Simulation summary

[r2SCAN] Sc3BO6 (Cmc2_1): heat of formation = -3.51 eV atom⁻¹
[r²SCAN+rVV10] Ti2TaS6 (C2/m): heat of formation = -1.41 eV atom⁻¹
[PET-OMat-S (machine-learned potential)] ordered AgSbSe2.5S0.5 (Cm): heat of formation = -0.13 eV atom⁻¹
[r2SCAN] BaTa4O11 (R32): heat of formation = -3.20 eV atom⁻¹
[r²SCAN+rVV10] GeSe2 (Ibam): heat of formation = -0.26 eV atom⁻¹; vs lab value: GeSe2 (phase not stated): formation enthalpy -0.322 eV/atom (single crystal, 298.15 K, mean of two discrepant calorimetric methods, uncertainty 12 kJ/mol, fluorine combustion)
[r2SCAN] KLaBe2Si2 (P-3m1): heat of formation = -0.21 eV atom⁻¹
[r2SCAN] Y2IrPdGa4 (Amm2): heat of formation = -0.84 eV atom⁻¹
[r2SCAN] SrNbIr (P4/nmm): heat of formation = -0.40 eV atom⁻¹
[PET-OMAD-S (machine-learned potential)] ordered Hf0.5Ti0.5N (Pmma): heat of formation = -1.86 eV atom⁻¹
[r2SCAN] TlInS2 (R-3m): heat of formation = -0.70 eV atom⁻¹
[PBEsol] ScTi2W (Fm-3m): heat of formation = 0.13 eV atom⁻¹
[r²SCAN+D4] Ga4O3(AsO4)2 (P1): heat of formation = -1.75 eV atom⁻¹
[r²SCAN+rVV10] FrK4Cl5 (Immm): heat of formation = -2.25 eV atom⁻¹
[r2SCAN] Ca5AuIn4 (P4/mmm): heat of formation = -0.62 eV atom⁻¹
[r²SCAN+D3(BJ)] RbK4CuO2S (P4/mmm) (remark: doubtful: it includes the strain energy of another functional's geometry): heat of formation = -1.24 eV atom⁻¹
[r2SCAN] CuBe2 (I4/mmm): heat of formation = -0.08 eV atom⁻¹
[r2SCAN] AuCrSnSe3 (Cmcm): heat of formation = -0.49 eV atom⁻¹
[r2SCAN] orthorhombic Zr7Ni10 (Cmce): heat of formation = -0.43 eV atom⁻¹; vs lab value: formation enthalpy -886.9 kJ/mol (experimental value quoted from Henaff et al.)
[r2SCAN] Be2Zn3Se5 (R3m): heat of formation = -0.84 eV atom⁻¹
[LAK] LaPt4 (I4/mmm): heat of formation = -0.65 eV atom⁻¹
[r²SCAN+U] RbHg2UI6 (R-3): heat of formation = -0.83 eV atom⁻¹
[r2SCAN] MnCdSb (P4/nmm): heat of formation = -0.12 eV atom⁻¹
[LAK] V2W2Mo3 (C2/m) (remark: doubtful: it includes the strain energy of another functional's geometry): heat of formation = -0.08 eV atom⁻¹
[RPBE] BaCrO4 (Pnma): heat of formation = -2.33 eV atom⁻¹; vs lab value: formation enthalpy -1446 kJ/mol (298 K)